Simulation summary

Compound; Space group; Case; experimental value; Theory; Result
Zr5Te6; P-3m1; (10-10) surface; -; PBEsol; E_vac − E_F 4.23 eV
Rb2Sc2Bi2S; I4/mmm; -; -; r²SCAN+rVV10; "partial DOS of Sc 3d states at E_F per eV and Sc atom 0.13; partial DOS of Bi 6s states at E_F per eV and Bi atom 0.005; partial DOS of Bi 6p states at E_F per eV and Bi atom 0.47; partial DOS of S 3p states at E_F per eV and S atom 0.066"
Ni2Si; Pnma; +2% uniaxial strain along [010]; unstrained Ni2Si (Pnma): volume 10.92 Å³/atom (diffraction); r²SCAN+rVV10; average volume per atom 10.6 Å³/atom
TiNi12Si3; P4/mmm; -; -; r2SCAN; "titanium electric field gradient (V_zz) 1.03 ×10²¹ V/m²; Ti-site field-gradient asymmetry parameter 0.00; Ti quadrupolar coupling constant C_Q (absolute value) 6.15 MHz; highest ν_NQR(Ti) 1.32 MHz"
Bi4InS7; Cm; -; -; r²SCAN+rVV10; "plasma frequency ω_p 2.12 eV; √⟨v_F²⟩ 3.38 ×10⁵ m/s; resistivity–mean free path product (ρλ) 39.4 ×10⁻¹⁶ Ω m²; smallest principal plasma frequency 1.57 eV; maximum Drude plasma frequency 2.47 eV; ρλ along the most favorable axis 30.1 ×10⁻¹⁶ Ω m²"
Fe6SiB2; Immm; -; -; r2SCAN; ΔE_f -0.18 eV/atom
Cs2RbMnO4; Imm2; UUD spin structure; -; PBEsol+U; calculated electronic band gap 1.97 eV
Pd5Zn2Cu; I4/mmm; -; -; HSE12; calculated electronic band gap 0.00 eV
VCr2Mn3; P4/mmm; -; -; PBEsol; "stiffness matrix element C33 466.5 GPa; stiffness matrix element C44 110.9 GPa; ν_VRH 0.315; speed of sound (longitudinal, polycrystalline) 7.428 km/s; transverse elastic wave velocity in the polycrystal 3.858 km/s; Debye temperature derived from elastic moduli 578.5 K"
Sr3MnBi2O9; P-3m1; -; -; r2SCAN; average volume per atom 14.1 Å³/atom
V3Ni7; C2/m; -; -; r2SCAN; "mean Bader effective charge Q_B of V 1.04 e; mean Bader effective charge Q_B of Ni -0.45 e"
MoNi5; Cmmm; (100) slab, 5.3 Å thick film; -; EAM (force field); surface energy 1.85 J m-2
Ca3Pd2Au; Cmmm; -; -; r2SCAN; product of resistivity and electron mean free path along the least favourable axis 20.1 ×10⁻¹⁶ Ω m²
cadmium arsenate; P21/c; F_O, Wyckoff position 4e (0.12, 0.56, 0.11), at the chemical potential limit most favorable to the defect; -; r²SCAN with HSE06 band edges; formation energy (E_F = E_g/2) 0.05 eV
Hf5Ga2N3; R-3m; neutral V_Hf (site 1 of 3), supercell size: 40 atoms; -; PBEsol; mean density of states in a window of roughly ±0.4 eV centred on E_F 0.357 states/eV per atom
P63mc InN(11-20) on P-4m2 InGaP2(100) [zincblende (110)]; -; -; -; r²SCAN+rVV10; "W_sep 1.44 J m-2; shortest interfacial contact distance 1.73 Å; interface dipole barrier -0.391 eV"